First-principles data

wadsleyite (magnesium orthosilicate) by r2SCAN, of the electrons alone, at long wavelengths -> Δn 0.015, optical refractive index 1.695 [experiment: refractive index = 1.702 (β, polycrystal, at 589 nm, mean index, very fine-grained pseudo-isotropic sample); Mg2SiO4 (forsterite, Pnma): size of the birefringence = 0.035 (at 589 nm)]
YInSe$_{3}$ in P3m1 by mBEEF -> direction-averaged hole mass m$_{h}$ (harmonic mean) 0.719 mₑ
Y$_{4}$SnBi$_{2}$ in I-42d by r2SCAN+rVV10 -> average volume of yttrium atoms by Bader partitioning 18.6 Å3, average volume of tin atoms by Bader partitioning 42.5 Å3, average volume of bismuth atoms by Bader partitioning 42.8 Å3
NiAs-type beryllium selenide by r2SCAN -> average volume of beryllium atoms by Bader partitioning 2.5 Å3, average volume of selenium atoms by Bader partitioning 27.2 Å3
alpha-quartz silica, carbon-potassium pair ($\mathrm{C_{O}}$–$\mathrm{K_{i}}$) by HSE06 -> E$_{bind}$ ($\mathrm{C_{O}}$ (q = 0) + $\mathrm{K_{i}}$ (q = +1) → ($\mathrm{C_{O}}$–$\mathrm{K_{i}}$) (q = +1), positive if bound) 0.22 eV, E$_{bind}$ ($\mathrm{C_{O}}$ (q = -1) + $\mathrm{K_{i}}$ (q = +1) → ($\mathrm{C_{O}}$–$\mathrm{K_{i}}$) (q = 0), positive if bound) 1.93 eV, E$_{bind}$ ($\mathrm{C_{O}}$ (q = -2) + $\mathrm{K_{i}}$ (q = +1) → ($\mathrm{C_{O}}$–$\mathrm{K_{i}}$) (q = -1), positive if bound) 3.41 eV
TaV2Ir in P42/mmc by r2SCAN -> magnitude of the V quadrupole coupling constant 2.50 MHz, max. NQR freq. (V) 0.511 MHz
Hf6Pd7Ga16 in Fm-3m, neutral Pd vacancy, site 4a at 0 0 0, Pd-rich by r2SCAN -> unrelaxed defect formation energy 1.81 eV, change in total magnetization 0.0 μB
L10 VPt by PET-OMat-S (machine-learned potential) -> volume 14 Å3/atom [experiment: volume = 14.08 Å³/atom (diffraction)]
SrAu$_{4}$GaAl$_{8}$ in P4mm by r2SCAN -> elastic tensor component C$_{11}$ 165 GPa, elastic tensor component C$_{12}$ 52.6 GPa, elastic tensor component C$_{13}$ 77.9 GPa, elastic tensor component C$_{33}$ 146 GPa, elastic tensor component C$_{44}$ 52.4 GPa, elastic tensor component C$_{66}$ 33.1 GPa
Ho$_{2}$(C$_{2}$O$_{4}$)(HPO$_{3}$)$_{2}$·4H$_{2}$O in P-1 by r2SCAN shifted to the HSE06 gap (remark: 4f levels left out) -> direct absorption onset at α = 1 μm⁻¹ 5.69 eV, calculated excess of the optical onset over the energy gap 0.08 eV, direct absorption onset at α = 10 μm⁻¹ 6.44 eV, direct contribution to the absorption coefficient at 589 nm 0.00 per μm, ideal solar cell efficiency for a 0.5 μm thick absorber with direct absorption only 0.0 %
LaMg$_{3}$Ru in P2$_{1}$/m by r2SCAN -> volume-specific absorption cross-section σ$_{abs}$/V of a small sphere in H₂O (400–700 nm) 18 μm²/μm³, volume-specific absorption cross-section σ$_{abs}$/V of a small sphere in H₂O (700–1350 nm) 5.3 μm²/μm³
β-magnesium pyrophosphate in C2/m by MACE-MPA-0 (machine-learned potential) -> volume 11 Å3/atom [experiment: volume = 10.69 Å³/atom (diffraction)]
Na$_{2}$SiMoN$_{4}$ in I-4, (001) biaxial strain, ε$_{∥}$ = +4.5%, ε$_{⊥}$ = 0 by vdW-DF-C09 -> E$_{strained}$ − E$_{unstrained}$ 28.56 meV per atom, average in-plane stress (tensile positive) 6.670 GPa
Rb2NpBr2Cl4 in I4/mmm by r2SCAN+U -> electric field gradient (EFG) V$_{zz}$ at rubidium nuclei 0.53 ×10²¹ V/m², electric field gradient asymmetry η at the rubidium nucleus 0.00, magnitude of the Rb quadrupole coupling constant 1.70 MHz, max. NQR freq. (Rb) 0.851 MHz, electric field gradient (EFG) V$_{zz}$ at bromine nuclei 6.90 ×10²¹ V/m², electric field gradient asymmetry η at the bromine nucleus 0.00
ordered Hf$_{1.5}$Zr$_{0.5}$Ge in Fmm2 by r2SCAN (remark: metallic, and in good metals electrons carry most of the heat) -> bulk/shear modulus ratio 1.38, longitudinal wave velocity 4.96 km/s, shear wave velocity 3.01 km/s, Debye sound velocity v$_{D}$ 3.32 km/s, θ$_{Debye}$ 368 K, κ$_{L}$,min 0.85 W/(m·K)
ZrVFe in Imma by r2SCAN -> width of the hyperbolic region 0.00 eV, avg. Im ε$_{inter}$ for λ from 800 to 2500 nm 38